formula	space group	case	theory	remark	result	measured
Mg$_{3}$P$_{2}$	Ia$\bar{3}$	-	HSE06 hybrid DFT	-	computed band gap 2.2 eV	band gap = 1.6 eV (approximate value)
zinc-blende BN (100)/Si$_{3}$Ge (110) [diamond structure (100)] junction	-	-	r²SCAN+rVV10	-	shortest distance across 1.68 Å; interface dipole 3.11 eV	-
Ba$_{4}$Cu	Cmce	-	r²SCAN+rVV10	-	barrier to sliding 7.86 meV/Å²; barrier to sliding, at the harder gap if there are two 7.86 meV/Å²	-
ZrPtNiCd	F-43m	-	r2SCAN meta-GGA	-	density of states within about 0.4 eV of the Fermi level 0.614 states/eV per atom	-
C$_{34}$H$_{54}$Te$_{2}$	P$\bar{1}$	-	rVV10	doubtful: the cell isn't fully relaxed	computed smallest direct gap 1.958 eV	-
Sr2InTaO6	P21/c	-	GW (G0W0 from r²SCAN)	-	computed least direct gap 6.58 eV; quasiparticle weight at valence top 0.77; quasiparticle weight at conduction bottom 0.82; computed band gap with spin-orbit coupling 6.43 eV; computed least direct gap with spin-orbit coupling 6.52 eV	band gap = 3.84 eV (powder, diffuse reflectance)
La$_{6}$BiSe$_{5}$	C2/m	-	r²SCAN+rVV10	-	nearest neighbours (La–Se) 2.99 Å; nearest neighbours (La–Bi) 3.19 Å	-
Hf$_{3}$PbO$_{8}$	P$\bar{4}$3m	-	r2SCAN meta-GGA	-	lowest optical phonon at the zone centre (negative if imaginary) -66.22 cm⁻¹; mean electronic relative permittivity 5.273; long-wavelength refractive index (mean over directions) 2.296; birefringence (extraordinary less ordinary index) 0.000	-
Mg$_{2}$SnSiN$_{4}$	Cm	(1+1) SL	SCAN	-	volume 12 Å³ per atom	-
Cs$_{6}$AlSb$_{3}$	P2$_{1}$/m	-	r²SCAN+rVV10	-	shear modulus 9 GPa; Young's modulus 23 GPa	-
MgH2P2O7	C2/c	-	HSE06 hybrid DFT	-	computed least direct gap 7.99 eV; computed band gap with spin-orbit coupling 7.94 eV	-
Bi$_{3}$TeO$_{7}$	C222$_{1}$	-	r2SCAN meta-GGA	-	formation energy -1.1 eV per atom	-